First-principles data

With DFT-r2SCAN, we obtain for orthorhombic CuNpRbS3 (space group #63) a local magnetic moment on Cu of -0.06 Bohr magnetons and a local magnetic moment on Np of 2.98 Bohr magnetons. Calculations on Ba2In5Sn3 (space group Ibam) with DFT-r2SCAN yield a formation energy of -0.5 eV per atom. With r2SCAN+rVV10, we obtain for triclinic C15H14Cl2CuN6O2 (space group #2) an elastic tensor component C24 of 2.7 GPa, an elastic tensor component C25 of -1.4 GPa, an elastic tensor component C26 of -4.1 GPa, an elastic tensor component C34 of 2.3 GPa, an elastic tensor component C35 of 3.4 GPa and an elastic tensor component C36 of -0.4 GPa. With DFT-r2SCAN, we obtain for fergusonite lutetium niobate (1 1 0) (thickness t = 14.0 Å) an E_vac − E_VBM of 5.8 eV. With evGW0@r2SCAN, we obtain for monoclinic O2S3Sb2Sr2 (space group #12) ((001)-plane biaxial strain: +2.4%) a calculated band gap of 1.9 eV. In experiments on unstrained O2S3Sb2Sr2 (P21/c), the band gap is 2.44 eV (powder, diffuse reflectance). With r2SCAN with HSE06 band edges, we obtain for a substitutional K impurity at the Ba site in Ruddlesden-Popper Ba2O4Zr (space group #139) a ZPL energy for electron capture by the 0 charge state of 3.76 eV, a relaxation energy for electron capture in charge state 0 of 1.13 eV, a mean phonon energy ħω for electron capture at q = 0 of 44 meV, a lower bound on the HR factor for electron capture at charge 0 of 25.9, a classical barrier for electron capture by multiphonon emission at a center of charge 0 of 1.55 eV and a free-to-bound emission peak (radiative electron capture, initial q = 0) of 2.64 eV. Calculations on monoclinic Si2SnTe3Y6 (space group #12) with r2SCAN+rVV10 yield an elastic tensor component C44 of 63.3 GPa, an elastic tensor component C55 of 35.3 GPa, an elastic tensor component C66 of 29.4 GPa, an elastic tensor component C15 of 14.4 GPa, an elastic tensor component C25 of -7.1 GPa and an elastic tensor component C35 of -7.6 GPa. Calculations on hexagonal Br9Cs3Mo2 (space group #194) with r2SCAN+U+rVV10 yield an average partial charge on cesium by Bader partitioning of 0.86 e, an average partial charge on molybdenum by Bader partitioning of 1.50 e and an average partial charge on bromine by Bader partitioning of -0.62 e.